When ordered Sn0.25Ge0.75S (No. 6) is calculated with GW (G0W0@r2SCAN), the calculated least direct gap is 1.94 eV, the quasiparticle weight at valence top is 0.77, the quasiparticle weight at conduction bottom is 0.79, the calculated band gap with spin-orbit coupling is 1.64 eV and the calculated least direct gap with spin-orbit coupling is 1.93 eV. In experiments on Sn0.25Ge0.75S (Pnma), the smallest direct gap is 1.43 eV (nanostructure, diffuse reflectance) and the band gap is 1.4 eV (nanostructure, diffuse reflectance).